Calculated properties

## SrAgSn in Imm2
r2SCAN meta-GGA results
ΔE$_{f}$: -0.58 eV per atom

## La2Ir3ZnAs4 in P-4m2
r2SCAN meta-GGA results
interband ε$_{2}$ at 0.5 eV: 45
interband ε$_{2}$ at 0.75 eV: 28
interband ε$_{2}$ at 1 eV: 20
interband ε$_{2}$ at 1.25 eV: 19
interband ε$_{2}$ at 1.5 eV: 15
interband ε$_{2}$ at 2 eV: 14

## CaMo2O7 in P21
r2SCAN meta-GGA results
remark: signs depend on the cell's orientation
Pockels coefficient r$_{32}$: -0.37 pm/V
Pockels coefficient r$_{52}$: -0.04 pm/V

## C$_{15}$H$_{21}$Br$_{3}$ in R3
r2SCAN+rVV10 shifted to the HSE06 gap results
direct optical absorption onset E$_{onset}$ at 1 μm⁻¹: 4.52 eV
calculated absorption onset relative to the band gap: 0.04 eV
direct optical absorption onset E$_{onset}$ at 10 μm⁻¹: 4.53 eV
direct absorption coefficient at 589 nm: 0.00 per μm
theoretical maximum power conversion efficiency of a 0.5 μm thick solar cell from direct absorption: 0.0 %

## Ni6Cu5In in P2/m
r2SCAN meta-GGA results
electron occupation of the 3d subshell per nickel atom: 8.9
normalized first moment of the occupied Ni 3d projected density of states about E$_{F}$: -1.44 eV
electron occupation of the 3d subshell per copper atom: 9.7
normalized first moment of the occupied Cu 3d projected density of states about E$_{F}$: -2.87 eV
electron occupation of the 5s subshell per indium atom: 1.3
normalized first moment of the occupied In 5s projected density of states about E$_{F}$: -6.92 eV

## HfRhAl in P-62m
r2SCAN meta-GGA results
electron occupation of the 5d subshell per hafnium atom: 2.9
normalized first moment of the occupied Hf 5d projected density of states about E$_{F}$: -2.64 eV
electron occupation of the 4d subshell per rhodium atom: 8.3
normalized first moment of the occupied Rh 4d projected density of states about E$_{F}$: -3.15 eV
electron occupation of the 3p subshell per aluminum atom: 2.2
normalized first moment of the occupied Al 3p projected density of states about E$_{F}$: -3.12 eV

## (001) Sr$_{3}$Pd$_{3}$Zn surface in Cmcm, outermost layer a half layer of Zn, subsurface Pd
r2SCAN meta-GGA results
outward displacement of the outermost Zn atoms relative to the slab centre: -0.33 angstrom

## Li$_{2}$AuSn in F$\bar{4}$3m
r2SCAN meta-GGA results
calculated band gap E$_{g}$: 0.00 eV

## monoclinic hafnium oxide in P2$_{1}$/c, vacancy–H complex ($\mathrm{V_{Hf}}$–$\mathrm{H_{i}}$)
HSE06 hybrid DFT results
remark: v_Hf(-4) may not be converged
pair binding energy (positive if bound) for $\mathrm{V_{Hf}}^{4-}$ + $\mathrm{H_{i}}^{+}$ -> ($\mathrm{V_{Hf}}$–$\mathrm{H_{i}}$)$^{3-}$: 2.64 eV

## Y$_{3}$ScMg$_{4}$ in P4/mmm
r2SCAN meta-GGA results
μ$_{0M}$: 0.007 T
spin polarization P at the Fermi energy: 13 %

## LiTaCoAl in F$\bar{4}$3m
PET-OMat-S (machine-learned potential) results
lowest optical phonon frequency at Γ (imaginary shown as negative): 209.1 cm-1

## SiP2 in Pnnm
r2SCAN meta-GGA results
magnetic moment: 0.00 Bohr magnetons per atom

## tetragonal Ca₃AsBr₂Cl in P4/mmm, tetragonal
HSE06 hybrid DFT results
calculated smallest direct gap: 2.51 eV
calculated electronic band gap E$_{g}$ with SOC included: 2.44 eV

## BaRhSb$_{2}$ in Cmcm
r2SCAN+rVV10 results
electron occupation of the 5p subshell per antimony atom: 3.7
normalized first moment of the occupied Sb 5p projected density of states about E$_{F}$: -3.01 eV

## ordered AgGa$_{0.5}$Al$_{0.5}$Se$_{1.9375}$S$_{0.0625}$ in P1
HSEsol results
cell volume per atom: 23.9 Å³ per atom

## NiAuGa in C2/m
r2SCAN meta-GGA results
hyperbolic spectral bandwidth Δ(ħω): 0.00 eV
mean imaginary part of the interband dielectric function from 800 to 2500 nm: 50

## Sr$_{2}$ZnSnSe$_{5}$ in Cmc2$_{1}$
r2SCAN+rVV10 shifted to the HSE06 gap results
n$_{∞}$: 2.82
high-frequency dielectric constant ε$_{∞}$: 7.94
589 nm refractive index: 3.04
optical birefringence (λ → ∞): 0.172
birefringence Δn at 589 nm: 0.204
direct optical absorption onset E$_{onset}$ at 1 μm⁻¹: 0.70 eV

## CdBeSe$_{2}$ in Pna2$_{1}$
r2SCAN meta-GGA results
maximum longitudinal piezoelectric coefficient e$_{33}$*: 0.11 C/m2
longitudinal d$_{max}$: 1.9 pC/N
maximum shear piezoelectric charge constant: 4.6 pC/N
abs(d$_{h}$): 0.7 pC/N
max. longitudinal piezo voltage constant g: 23.0 mV m/N
maximum thickness-mode electromechanical coupling coefficient k_t²: 0.1 %

## CsBa$_{2}$BiO$_{5}$ in Immm
r2SCAN shifted to the HSE06 gap results
direct optical absorption onset E$_{onset}$ at 1 μm⁻¹: 3.21 eV
calculated absorption onset relative to the band gap: 0.40 eV
direct optical absorption onset E$_{onset}$ at 10 μm⁻¹: 3.61 eV
direct absorption coefficient at 589 nm: 0.00 per μm
theoretical maximum power conversion efficiency of a 0.5 μm thick solar cell from direct absorption: 2.6 %

## BaCa$_{2}$Ge$_{4}$ in Immm
r2SCAN meta-GGA results
L* value: 69
CIELAB a*: -2
b* value: -5
chroma C*: 5

## LiTbGe in P$\bar{6}$2m, electrons as charge carriers
r2SCAN+SOC results
remark: The undoped crystal's own electrons and holes change the coefficient by 10 μV/K or more up to 10¹⁹ per cm³ at 300 K, up to 10²⁰ at 600 K and up to 10²⁰ at 900 K, and the second set's often at heavier doping and lower temperature too. Those values hang on the overlap, and on giving electrons and holes the same relaxation time. r2SCAN can close a real gap. In the DFT code and without spin-orbit coupling, HSE06 gives these bands no gap
Seebeck coefficient S at T = 300 K and doping concentration 1e+18 cm⁻³: -46 μV/K
Seebeck coefficient S at T = 300 K and doping concentration 1e+19 cm⁻³: -51 μV/K
Seebeck coefficient S at T = 300 K and doping concentration 1e+20 cm⁻³: -52 μV/K
Seebeck coefficient S at T = 300 K and doping concentration 1e+21 cm⁻³: -11 μV/K

## CoPt(101)/GeS(100)
r2SCAN+rVV10 results
remark: this method failed a lab check: work of separation
ideal work of separation: 1.41 J/m2

## Ca$_{3}$LaFe$_{4}$O$_{12}$ in Pm
r2SCAN+U results
crystal density: 5.04 g cm⁻³

## InCrO$_{3}$ in R$\bar{3}$
r2SCAN+U results
remark: the magnetic order is undecided
maximum local magnetic moment: 2.47 μB
μ$_{0M}$: 0.62 T
E(lowest non-FM order) − E(FM): 0.2 meV per magnetic atom
measured: InCrO3 (Pnma): ordered moment = 2.5 μB (for Cr, 1.5 K, neutron powder diffraction)